DFT results

At the r2SCAN meta-GGA level, Th2Sn (I4/mcm) shows a theoretical density of 10.31 g/cc, an E_compound − E_competing phases of -5 meV atom⁻¹, an E_coh of 5.56 eV/atom and a density of states at the Fermi level of 0.66 per eV per atom.
At the r2SCAN meta-GGA level, tetragonal Al2PdNi2 (#139) shows a current spin polarization (I_maj − I_min)/(I_maj + I_min) of 0.0 %, a minimum plasma energy ħω_p over all directions of 4.19 eV, a maximum plasma frequency over all directions of 6.20 eV, a ρλ product of 9.9 10⁻¹⁶ Ω m², a (ρλ)_min (best transport axis) of 8.0 10⁻¹⁶ Ω m² and a ρ_0λ along the worst transport axis of 19.0 10⁻¹⁶ Ω m².
At the r2SCAN meta-GGA level, orthorhombic ZnSr2O3 (#36) shows a formation energy of -2.44 eV/atom.
At the r2SCAN+rVV10 level, orthorhombic diamminedichloronickel(II) (#44) shows a theoretical density of 2.08 g/cc, an E_compound − E_competing phases of 48 meV atom⁻¹ and an E_coh of 3.46 eV/atom.
According to GFN1-xTB (tight binding), fcc copper (-0.8% biaxial strain in the (001) plane) has a cell volume per atom of 13.9 Å3/atom. Measurements on unstrained Cu (Fm-3m) find a volume of 11.81 Å³/atom (diffraction).
According to r2SCAN, of the electrons alone, at long wavelengths, monoclinic BiScPo3 (#12) has a refractive index anisotropy (Δn) of 1.015 and a refractive index of 4.413.
At the r2SCAN+D3(BJ) level, a sheet of GaSe (C2/m) (3 layers) shows a cleavage energy of 0.28 J/m².
According to r2SCAN meta-GGA, cubic MnTi3N (#221) has a magnetic moment of 0.50 μ_B/atom.
According to r2SCAN meta-GGA, a neutral Te vacancy (V_Te) (site 1 of 2) in orthorhombic GaIn2Te3 (#71) (30-atom cell) has a mean radial displacement of the defect's first coordination shell (positive outward) of 0.153 Å and a maximum host-atom displacement of 0.289 Å.
According to r2SCAN+rVV10, double perovskite cesium sodium scandium chloride has a cell volume per atom of 28.2 Å3/atom.
According to HSE06 hybrid DFT, half-Heusler HfNiSn (F-43m) (+2.4% biaxial strain in the (001) plane) has a calculated band-gap energy of 0.30 eV. When HfNiSn (F-43m) is measured, the band gap is 0.49 eV (roughly, above 200 K, from the activation of conduction, on a single crystal).
At the r2SCAN meta-GGA level, Fe4Co2SiAs (R-3m) shows a theoretical density of 8.20 g/cc, an E_compound − E_competing phases of 81 meV atom⁻¹, an E_coh of 4.63 eV/atom and a density of states at the Fermi level of 0.57 per eV per atom.
At the r2SCAN meta-GGA level, NiMn2O4 (Imma) shows a calculated direct band gap of 0.66 eV.
At the LAK level, cubic BaF2 (Fm-3m) (at 2.5 GPa) shows a conduction-band effective mass of 0.50 m_0.
At the r2SCAN meta-GGA level, tetragonal Pd13Sr3Sb2 (#123) shows a magnetic moment of 0.00 μ_B/atom.
According to DFT (PBEsol), trigonal Zn2SrSb2 (#164) has a frequency of the lowest Γ-point optical mode (negative values denote imaginary frequencies) of 32.36 cm⁻¹.
At the rVV10 level, an isolated sheet of orthorhombic Sn5MgO6 (#25) (2 layers) shows a cleavage energy of 0.47 J/m².
According to PBEsol+D3(BJ), zinc-blende InP (F-43m) has a calculated band-gap energy of 0.62 eV. Experimentally, InP (F-43m) has a band gap of 1.42 eV (zincblende, 0 K).
At the DFT (PBE) level, hexagonal Al3Ta2C4 (#194) shows a compression modulus of 213 GPa.
At the an independent-particle absorption spectrum (r2SCAN, shifted to HSE06's gap) level, hexagonal RbTe (#189) shows a high-frequency dielectric constant ε_∞ in the independent-particle approximation of 4.09, a variation of the optical absorption onset with polarisation of 0.39 eV and a calculated absorption onset relative to the band gap of 2.04 eV.
At the vdW-DF3-opt2 level, Janus PtSeS (#156) shows a formation energy of -0.39 eV/atom.
At the r2SCAN meta-GGA level, NiAs-type CuSn (+2% uniaxial strain along [0001]) shows a ρ(300 K) of 6.1 μΩ cm.
At the DFT-LDA level, an isolated sheet of 1T-platinum(IV) selenide (#164) (1 layer) shows a surface IP of 5.89 eV.
According to PBEsol+DMFT at 600 K, Cr3IrO8 (Cmmm) (double counting: following, kelvin: 600) has a smaller of the magnetic-ion shares of the valence and conduction band edge states in DMFT, taken as 0 when no gap exists or a wide band sets it of 0.0 % and an average long-lived magnetic moment of the Cr atoms from DMFT of 2.7 μB.
According to DFT (PBE), cubic NiCo3N (#221) has a maximum local moment m_max of 1.38 μB, a saturation magnetisation μ_0M_s of 1.16 T, a magnitude of the spin polarization at the Fermi level of 75 % and an energy by which FM order is favored over the best competing order of 74 meV per magnetic atom.
At the VASP (HSE06 on PBE+U geometries) level, the Be–S defect in a layer of Ga21In15N36 of thickness 10 nm shows a defect level above the VBM of 0.3064 eV, a log10 of the SRH recombination lifetime of -6.62 s and an internal quantum efficiency at 1000 A/cm² of 47.7 %.
According to r2SCAN meta-GGA, tetragonal RhMgSi (#129) has a calculated band-gap energy of 0.00 eV.
According to DFT (PBE), rhombohedral AlBAs2 (#160) has a calculated direct band gap of 0.456 eV.
According to r2SCAN+U, monoclinic Co4Cs3O8 (#8) has a theoretical density of 4.14 g/cc and an E_compound − E_competing phases of 84 meV atom⁻¹.
According to r2SCAN+D4, triclinic SbBrCl4 (#1) has a theoretical density of 2.89 g/cc and an E_compound − E_competing phases of 83 meV atom⁻¹.
According to r2SCAN meta-GGA, orthorhombic NiZr3Hf3Te2 (#38) has a magnetic moment of 0.00 μ_B/atom.
At the HSE (25% exact exchange, 33% in cubic BN) defect energies in mass action level, BP grown at 1100 °C (anion share 0.5) with Be at a doping level of 10^19 cm⁻³ (remark: in holes, at the solubility limit) shows a log10 of the doping limit in cm⁻³ of 18.47.